Simulation summary

SnSi3O8 (Immm) | PET-OMAD-S (machine-learned potential) | shear modulus (VRH average): 148.6 GPa | isotropic Young's modulus in the Voigt–Reuss–Hill (VRH) scheme: 372.6 GPa | Γ-point frequency of the computational cell's topmost phonon branch: 907.5 cm-1 | ν$_{VRH}$: 0.254 | polycrystalline P-wave velocity: 9.371 km s⁻¹ | polycrystalline transverse sound velocity: 5.383 km s⁻¹
defect chalcopyrite Al$_{2}$HgS$_{4}$ | r2SCAN+rVV10 | lowest zone-center optical phonon frequency: 64 cm-1 | ω$_{max}$(Γ) with LO–TO splitting: 497 cm-1
tetragonal GaB$_{2}$N$_{2}$P (I$\bar{4}$m2, No. 119), under biaxial strain of +1.2% in the (001) plane | MACE-MPA-0 (machine-learned potential) | V/N: 9.7 A^3/atom
CuH (P63mc) | an independent-particle absorption spectrum (r2SCAN, shifted to HSE06's gap) (remark: by direct transitions alone, 0.93 eV above the indirect gap) | absorption onset (α = 1 μm⁻¹): 2.43 eV
monoclinic MnSrGe$_{2}$O$_{6}$ (C2/c, No. 15) | r2SCAN+U | density: 4.87 g/cm³ | E$_{hull}$ (compound itself excluded from the hull): -19 meV atom⁻¹
tetragonal Al$_{3}$NiCoPt (P4mm, No. 99) | r2SCAN meta-GGA | ΔH$_{f}$: -0.72 eV atom⁻¹
hexagonal Ir$_{3}$Ni$_{2}$Gd (P6/mmm, No. 191) | r2SCAN meta-GGA | shear modulus μ: 97 GPa | Young's modulus: 255 GPa
Sn2ZrTiO6 (Pmm2) | WC | calculated energy band gap: 1.42 eV
TlAlO2 (I-42d) | r2SCAN meta-GGA | V/N: 15.2 A^3/atom; vs observed: TlAlO2 (R-3m): volume = 14.90 Å³/atom (diffraction)
orthorhombic HgAg$_{2}$GeSe$_{4}$ (Pmn2$_{1}$, No. 31) | HSE06 hybrid DFT | calculated energy band gap: 0.58 eV
layered RhLiO$_{2}$, under biaxial strain of -1% in the (0001) plane | DFT (PBE) | calculated E$_{g}$ (direct): 1.301 eV
orthorhombic AgSeF$_{5}$ (Fmm2, No. 42) | r2SCAN meta-GGA | conduction-band effective mass: 3.92 m_0